{"compound": "manganese aluminum (MnAl)", "space_group": "P4/mmm", "system": "under an applied pressure of 15 GPa", "method": "BEEF-vdW", "remark": "doubtful: the cells may differ in a second way, such as a distortion that only some of them made, so their differences needn't come from the stated change; without LO-TO splitting", "maximum zone-center phonon frequency (no LO-TO splitting) [cm^-1]": 386}
{"compound": "ZrPt2Zn3", "space_group": "P6/mmm", "method": "r2SCAN meta-GGA", "density of states at the Fermi level with spin-orbit coupling [per eV per atom]": 0.53, "E_coh (SOC) [eV per atom]": 4.06}
{"compound": "Rb2Ti(IO3)6", "space_group": "R-3", "method": "r2SCAN meta-GGA", "root-mean-square displacement of Rb along one axis at 0 K [Å]": 0.052, "root-mean-square displacement of Ti along one axis at 0 K [Å]": 0.043, "root-mean-square displacement of I along one axis at 0 K [Å]": 0.037, "root-mean-square displacement of O along one axis at 0 K [Å]": 0.067}
{"compound": "Ta8Nb3W2", "space_group": "P-1", "method": "r2SCAN meta-GGA", "remark": "metallic, and in good metals electrons carry most of the heat", "bulk-to-shear modulus ratio": 3.22, "vl [km s⁻¹]": 4.42, "transverse sound velocity [km s⁻¹]": 2.07, "Debye velocity [km s⁻¹]": 2.33, "T_Debye [K]": 267, "minimum lattice thermal conductivity [W m-1 K-1]": 0.70}
{"compound": "NiGeP3(010) surface", "space_group": "Cc", "system": "slab thickness = 21.1 Å", "method": "r2SCAN meta-GGA", "E_vac − EF [eV]": 4.57}
{"compound": "Hf3Mo2Pd", "space_group": "P4/mmm", "system": "in the Nb3Mo2Pd lattice", "method": "r2SCAN-L", "density of electronic states g(E) within roughly 0.2 eV on either side of the Fermi level [states/eV per atom]": 0.886}
{"compound": "Bi2Ga4O9", "space_group": "Pbam", "experiment": "refractive index = 2.113 (at 580 nm, middle principal value, prism method)", "method": "r2SCAN shifted to the HSE06 gap", "refractive index extrapolated to infinite wavelength": 2.02, "electronic part of the relative permittivity (εel)": 4.09, "n at 589 nm": 2.07, "optical birefringence (λ → ∞)": 0.030, "optical birefringence at 589 nm": 0.031, "Abbe no.": 28}
{"compound": "HfGeAs", "space_group": "P4/nmm", "method": "r2SCAN meta-GGA", "bulk modulus B0 [GPa]": 122}
{"compound": "Rh6InAl4Sn", "space_group": "P4/mmm", "method": "r2SCAN meta-GGA", "atomic volume [Å³/atom]": 14.3}
{"compound": "K2Cu2GeS4", "space_group": "P2/c", "method": "r2SCAN + SOC", "spin-splitting energy ΔE (VB) [meV]": 0.00, "VB spin-splitting coefficient α [eV Å]": 0.00, "spin-splitting energy ΔE (CB) [meV]": 0.00, "spin-splitting coefficient α for conduction electrons [eV Å]": 0.00}
{"compound": "Mg5ZnIn4", "space_group": "P4/mmm", "method": "r2SCAN meta-GGA", "plasma frequency ωp [eV]": 8.61, "root-mean-square Fermi velocity [×10⁵ m/s]": 13.1, "resistivity–mean free path product (ρλ) [×10⁻¹⁶ Ω m²]": 9.20, "minimum plasma energy ħω_p [eV]": 7.88, "largest principal value of ωp [eV]": 8.95, "product of resistivity and electron mean free path along the most favourable axis [×10⁻¹⁶ Ω m²]": 8.70}
{"compound": "Ba2Au4In2Al", "space_group": "I4/mmm", "method": "r2SCAN meta-GGA", "ε2 at 3 eV excluding the intraband (Drude) term": 8.7, "ε2 at 5 eV excluding the intraband (Drude) term": 4.9}
{"compound": "ThGeO4", "space_group": "I41/amd", "method": "HSE06 hybrid DFT", "theoretical direct band gap [eV]": 5.99}
{"compound": "NaSnAs", "space_group": "P3m1", "method": "DFT-LDA", "remark": "without LO-TO splitting", "maximum zone-center phonon frequency (no LO-TO splitting) [cm^-1]": 223}
{"compound": "RuSeS", "space_group": "Fdd2", "method": "r2SCAN meta-GGA", "bulk modulus B0 [GPa]": 151}
{"compound": "Na14Cd2O9", "space_group": "P-3", "method": "r2SCAN meta-GGA", "formation energy relative to the convex hull [meV per atom]": 2, "cohesive energy (E_coh) [eV per atom]": 3.08, "mass per unit volume [g cm⁻³]": 3.12}
{"compound": "Cs2AgPu3O12", "space_group": "R-3m", "method": "r2SCAN meta-GGA", "net magnetization [Bohr magnetons per atom]": 0.06}
{"compound": "LiScBeP2", "space_group": "P3m1", "method": "r2SCAN meta-GGA", "formation energy from the elements [eV per atom]": -0.98}
{"compound": "I41/a CaWO4(001) with a Pnma Sr3GeO(010) overlayer", "method": "r2SCAN+rVV10 with HSE06 band edges", "Ev(Sr3GeO) - Ev(CaWO4) [eV]": 5.24, "Ec(Sr3GeO) - Ec(CaWO4) [eV]": 0.312}
{"compound": "Cs2ZnGe2O6", "space_group": "C2221", "method": "r2SCAN meta-GGA", "splitting of the top two valence bands [eV]": 0.00}
{"compound": "B-tantala", "space_group": "C2/c", "system": "substitutional molybdenum on the tantalum site", "method": "HSE06 hybrid DFT", "0–0 transition energy for hole capture starting from charge state 0 [eV]": 2.84, "relaxation energy for hole capture in charge state 0 [eV]": 1.04, "average vibrational quantum for hole capture by a center of charge 0 [meV]": 84, "lower bound on the HR factor for hole capture at charge 0": 12.3, "classical hole capture barrier from the configuration coordinate diagram (initial charge 0) [eV]": 0.79, "vertical emission energy for radiative hole capture by the 0 state [eV]": 1.81}
{"compound": "Pt3Cu2Au", "space_group": "Fddd", "method": "r2SCAN meta-GGA", "Pt-5d N(EF) per eV per Pt atom": 0.61, "Cu-3d N(EF) per eV per Cu atom": 0.11, "Au-5d N(EF) per eV per Au atom": 0.10}
{"compound": "R-3m Bi2Se3(0001)/R-3m Bi2Te2Se(0001)", "method": "r2SCAN+rVV10", "ideal work of separation (W_sep) [J m⁻²]": 0.31, "shortest interfacial contact distance [Å]": 3.72}
{"compound": "NaAsSe2", "space_group": "R-3m", "method": "DFT-LDA", "remark": "doubtful", "directional harmonic mean hole mass ⟨1/mh*⟩⁻¹ [m_0]": 0.620}
{"compound": "La2AgIrO6", "space_group": "R-3", "method": "r2SCAN meta-GGA", "⟨q_Bader⟩(Ag) [e]": 0.73, "⟨q_Bader⟩(La) [e]": 2.16, "⟨q_Bader⟩(Ir) [e]": 1.94, "⟨q_Bader⟩(O) [e]": -1.17}
{"compound": "BaSrAu2Bi2", "space_group": "P-3m1", "method": "r2SCAN+rVV10", "ε2 at 0.5 eV excluding the intraband (Drude) term": 8.6, "ε2 at 0.75 eV excluding the intraband (Drude) term": 10, "ε2 at 1 eV excluding the intraband (Drude) term": 9.7, "ε2 at 1.25 eV excluding the intraband (Drude) term": 8.2, "ε2 at 1.5 eV excluding the intraband (Drude) term": 14, "ε2 at 2 eV excluding the intraband (Drude) term": 24}
{"compound": "V5Pd", "space_group": "Cmmm", "system": "under an applied pressure of 4.5 GPa", "method": "r2SCAN meta-GGA", "lattice parameter a [Å]": 4.344, "lattice parameter b [Å]": 12.19, "unit-cell edge length c [Å]": 2.978, "mass per unit volume [g cm⁻³]": 7.603, "mean distance to the closest neighbouring atom [Å]": 2.482, "shortest Pd–neighbor distance in the first coordination shell [Å]": 2.619}
{"compound": "InGaSSe2", "system": "2D sheet, bilayer, one layer rotated by 180°, Se directly above In", "method": "r2SCAN+D3(BJ)", "bilayer E_bind per unit area [J m⁻²]": 0.276}
{"compound": "Y8GeSi3Te4", "space_group": "R-3m", "method": "r2SCAN+rVV10", "ε2 at 0.5 eV excluding the intraband (Drude) term": 9.9, "ε2 at 0.75 eV excluding the intraband (Drude) term": 11, "ε2 at 1 eV excluding the intraband (Drude) term": 13, "ε2 at 1.25 eV excluding the intraband (Drude) term": 14, "ε2 at 1.5 eV excluding the intraband (Drude) term": 14, "ε2 at 2 eV excluding the intraband (Drude) term": 11}
{"compound": "VRhGe", "space_group": "F-43m", "method": "RPA@r2SCAN", "formation energy from the elements [eV per atom]": -0.43}
{"compound": "Lu2CdS4", "space_group": "Fd-3m", "experiment": "band gap = 2.5 eV (powder, 300 K, optical)", "method": "HSE06 hybrid DFT", "theoretical bandgap energy [eV]": 2.14}
{"compound": "CsCdMnCl5", "space_group": "C2/c", "method": "r2SCAN+U+rVV10", "formation energy relative to the convex hull [meV per atom]": 73, "mass per unit volume [g cm⁻³]": 3.33}